Q: What does r2SCAN meta-GGA give for Mo2GaTlO8 (space group P-3m1)?
A: The density is 4.85 g/cm³ and the cohesive energy is 5.22 eV/atom.

Task: estimate the r²SCAN+D4 result for AgGeI3 (space group P3m1).
Answer: density 5.21 g/cm³ and energy above competing phases 54 meV/atom

Task: estimate the r2SCAN meta-GGA result for Na2Si2O5 (space group Ccc2).
Answer: density 2.45 g/cm³, energy above competing phases 17 meV/atom and cohesive energy 5.57 eV/atom
Experiment gives Na2Si2O5 (amorphous) a density of 2.49 g/cm³.

Q: What does r2SCAN meta-GGA give for Cr2LiO4 (space group P2_1/c)?
A: The density is 4.43 g/cm³, the energy above competing phases is 30 meV/atom, the cohesive energy is 5.15 eV/atom and the states at Fermi level is 0.23 per eV per atom.

Q: What does r2SCAN meta-GGA give for RuIrBeO (space group P3m1)?
A: The density is 12.61 g/cm³, the energy above competing phases is 103 meV/atom, the cohesive energy is 6.43 eV/atom and the states at Fermi level is 0.45 per eV per atom.

Q: What does DFT (PBEsol) give for zinc-blende AlP (-4.5% isotropic strain within the (001) plane)?
A: The density is 2.474 g/cm³, the mean distance to the nearest neighbour is 2.333 Å, the shortest distance from Al to its first shell of neighbours is 2.333 Å, the longest distance from Al to its first shell of neighbours is 2.333 Å and the strain normal to the (001) plane is 4.406 %.
Experiment gives unstrained AlP (cubic, F-43m) a density of 2.4 g/cm³ (300 K).

Q: What does r2SCAN meta-GGA give for In5Ti2 (space group P4/mbm)?
A: The density is 7.37 g/cm³, the energy above competing phases is -101 meV/atom, the cohesive energy is 3.30 eV/atom and the states at Fermi level is 0.37 per eV per atom.

Task: estimate the DFT (PBE) result for NiMgSb (space group Pnma).
Answer: density 6.07 g/cm³, energy above competing phases 94 meV/atom, cohesive energy 3.29 eV/atom and states at Fermi level 0.49 per eV per atom

Task: estimate the r²SCAN+rVV10 result for Nb2BiNaS4 (space group R-3m).
Answer: density 5.78 g/cm³, energy above competing phases 20 meV/atom, cohesive energy 4.90 eV/atom and states at Fermi level 0.09 per eV per atom

Q: What does r²SCAN+rVV10 give for HgCaCl4 (space group P2/c)?
A: The density is 3.95 g/cm³ and the cohesive energy is 3.16 eV/atom.

Task: estimate the r2SCAN meta-GGA result for TlZn4NaSb4 (space group I4).
Answer: density 6.27 g/cm³, energy above competing phases 49 meV/atom, cohesive energy 2.05 eV/atom and states at Fermi level 0.50 per eV per atom

Q: What does DFT (PBEsol) give for AuCu3-type Pd3Lu?
A: The density is 12.66 g/cm³, the mean distance to the nearest neighbour is 2.841 Å, the lattice constant a is 4.018 Å and the mean distance from the Pd site to its 12 nearest neighbours is 2.841 Å.
In the lab, Pd3Lu (Pm-3m) shows a = 4.029 Å (diffraction).

Q: What does r2SCAN meta-GGA give for tetragonal zircon VBiO4?
A: The density is 6.26 g/cm³, the energy above competing phases is -61 meV/atom and the cohesive energy is 5.17 eV/atom.
As measured, it has a density of 6.25 g/cm³ (dreyerite, X-ray).

Q: What does r2SCAN meta-GGA give for GaNi3NaO5 (space group P2/m)?
A: The density is 6.06 g/cm³, the energy above competing phases is 32 meV/atom and the cohesive energy is 4.70 eV/atom.

Q: What does r2SCAN meta-GGA give for L21 SnPd2Ti?
A: The density is 9.498 g/cm³, the mean distance to the nearest neighbour is 2.782 Å, the lattice constant a is 6.426 Å and the mean distance from the Pd site to its 8 nearest neighbours is 2.782 Å.
In the lab, it shows a = 6.335 Å (cubic MnCu2Al-type full Heusler, 300 K, powder XRD).

Q: What does r2SCAN meta-GGA give for ZrCe4O10 (space group R-3m)?
A: The density is 6.96 g/cm³, the energy above competing phases is 29 meV/atom and the cohesive energy is 7.03 eV/atom.